1. GeSiS4 (I-4), self-trapped hole: r2SCAN energy gain of the trapped state over the delocalized state 0.08 eV, trap level above the valence band edge 0.69 eV, energy cost of the lattice distortion 0.61 eV
2. ScCo2 (Fd-3m), ferromagnetic: r2SCAN density of electronic states g(E) within roughly 0.2 eV on either side of the Fermi level 0.844 states/eV per atom, spin polarization ratio near the Fermi energy -60.73 %, largest on-site spin moment 1.362 μ_B
3. CaHfS3 (Pnma): HSE06 computed VBM–CBM gap 2.3 eV
4. TlIrS2 (P6_3/mmc): PET-OMat-S (machine-learned potential) K_0 56 GPa
5. Rb2PbUTe4 (P2/m): r2SCAN+rVV10 shifted to the HSE06 gap index of refraction at 589 nm for light polarized perpendicular to the ab-plane 2.66, refractive index for 589 nm light polarised parallel to the a-axis 3.21, refractive index n along [010] at λ = 589 nm 3.43
6. LaAlIrO6 (P-31c): r2SCAN and HSE06 static relative permittivity 20
7. RuAl2 (I4/mmm): r2SCAN Pugh's ductility index (B/G) 1.33, longitudinal speed of sound 7.69 km/s, sound velocity v_T (shear mode) 4.71 km/s, Debye velocity 5.20 km/s, Debye temperature θ_D 647 K, minimum phonon thermal conductivity 1.7 W/m·K [experiment: RuAl2 (orthorhombic TiSi2 type, Fddd): Debye temperature 520 K (ceramic, from elastic constants, ultrasonic pulse echo)]
8. Zn2SnO4 (Cmmm), O interstitial, under the most favorable growth conditions for the defect: r2SCAN with HSE06 band edges (remark: further charges may be stable) formation energy E_f of the defect with charge 0 for a Fermi level at the top of the valence band 2.94 eV, formation energy E_f of the defect with charge -1 for a Fermi level at the top of the valence band 5.42 eV, formation energy E_f of the defect with charge -2 for a Fermi level at the top of the valence band 7.46 eV
9. KGdTeSe (R3m), 155Gd Mössbauer spectroscopy: r2SCAN+rVV10 Gd Mössbauer isomer shift with respect to a source in SmPd3 0.53 mm/s, gadolinium nuclear quadrupole coupling e²Qq 0.95 mm/s, principal EFG component V_zz at the Gd site 2.15 ×10²¹ V/m², (V_xx − V_yy)/V_zz at the Gd site 0.02
10. B2Cl4 (Pbca): r2SCAN + spin-orbit coupling SOC-induced valence-band spin splitting 0.00 meV, spin-splitting coefficient α_VB 0.00 eV Å, CB spin splitting 0.00 meV, CB spin-splitting coefficient α 0.00 eV Å
11. CuAl2Cr3Se8 (R3m): r2SCAN ω_max 374 cm⁻¹, highest zone-centre LO frequency 370 cm⁻¹, ⟨ω_ph⟩ 189 cm⁻¹, Debye temperature from the mean lattice vibrational frequency 363 K, largest phonon band gap 13 cm⁻¹, energy of zero-point lattice vibrations 35.2 meV/atom
12. Pmmn CuTe(001) on I4/mmm Ba2ZrS4(001): r2SCAN+rVV10 (remark: this method failed a lab check: work of separation) work of interfacial separation 0.32 J m-2
13. Gd2SBr2 (R-3m): r2SCAN+rVV10 exfoliation energy (E_exf) 14.5 meV/Å², E_exf 40 meV/atom, monolayer density of states at the Fermi level 0.22 per eV per atom, band overlap energy of an isolated layer 0.20 eV, work function of the layer 3.94 eV
14. NiPd2Te4 (C2/m): r2SCAN single-crystal elastic constant C46 -4.4 GPa
15. Al6C3N2(10-11) surface (R-3m), terminated by Al over N: r2SCAN surface energy 1.5 J m-2
16. Pd3BBi (Pm-3m): r2SCAN density of states at the Fermi energy including spin-orbit interaction 0.50 per eV per atom